With DFT (PBEsol), we obtain for rhombohedral AlBN2 (R3m) (under biaxial strain of -1.6% in the (0001) plane) a polycrystalline transverse sound velocity of 6.664 km s⁻¹ and a θ_D from elastic constants of 1105 K. With PBEsol0, we obtain for the (110) surface plane of thortveitite (Sc2Si2O7) (C2/m) (thickness t = 15.2 Å) a calculated smallest direct gap of 6.945 eV. Calculations on LiGdW2O8 (P-1) with r2SCAN+U yield a calculated band-gap energy of 4.14 eV. With r2SCAN meta-GGA, we obtain for δ-Y2S3 (P21/m) an electron effective mass for density of states calculations of 0.88 m_e, a lightest principal electron mass of 0.40 m_e, an effective electron mass m_n* in the direction of largest mass of 3.82 m_e, a CB to CB+1 separation ΔE at the CBM k-point of 0.23 eV, a hole DOS mass of 1.19 m_e and a m_h* along the lightest direction of 0.99 m_e. With EAM (force field), we obtain for fcc Al (under biaxial strain of +0.8% in the (111) plane) a mean atomic volume of 16.7 Å³/atom. In the lab, unstrained Al (Fm-3m) shows a volume of 16.60 Å³/atom (diffraction). With r2SCAN meta-GGA, we obtain for FeCo2Ni (I-4) a formation energy from the elements of 0.00 eV per atom. With MACE-MPA-0+D3(BJ) (machine-learned potential), we obtain for a nanosheet of monoclinic ZrSnS4 (P2/m) (2 ML) a cleaving energy of 0.44 J m-2. Calculations on cubic Li2PdPb (F-43m) with r2SCAN meta-GGA yield a formation energy from the elements of -0.47 eV per atom. With r2SCAN meta-GGA, we obtain for hexagonal Sm3AuSnS7 (P63) a density ρ of 6.10 g/cc and a formation energy ΔE_cp relative to the most competing phases of 14 meV atom⁻¹. Calculations on alpha-LiAlO2 (R-3m) (uniaxial strain ∥ [0001]: -3%) with RPBE yield a calculated band-gap energy of 6.58 eV. With DFT (PBEsol), we obtain for tetragonal NiCuAl2 (P4/mmm) (in the RuCuAl2 lattice) a mean nearest-neighbour (NN) spacing of 2.556 Å and an average distance from the Ni site to its 14 nearest neighbors of 2.723 Å. With r2SCAN meta-GGA, we obtain for tetragonal HgZn(SeCN)4 (I-4) a low-frequency dielectric constant of 5.3. With r2SCAN meta-GGA, we obtain for LiSbSi2O6 (Cc) a calculated direct band gap of 4.48 eV. Calculations on orthorhombic U2Re2Os (Cmcm) with r2SCAN meta-GGA yield an incompressibility of 191 GPa. With DFT (PBE), we obtain for orthorhombic EuYAl2O6 (Pmc21) a magnetization M of 0.60 Bohr magnetons per atom. Calculations on orthorhombic TiTa2Co2Si3 (Cmcm) with DFT (PBE) yield a density ρ of 9.20 g/cc, a formation energy ΔE_cp relative to the most competing phases of 47 meV atom⁻¹, an energy of cohesion of 6.35 eV per atom and a total DOS at the Fermi energy of 0.57 per eV per atom.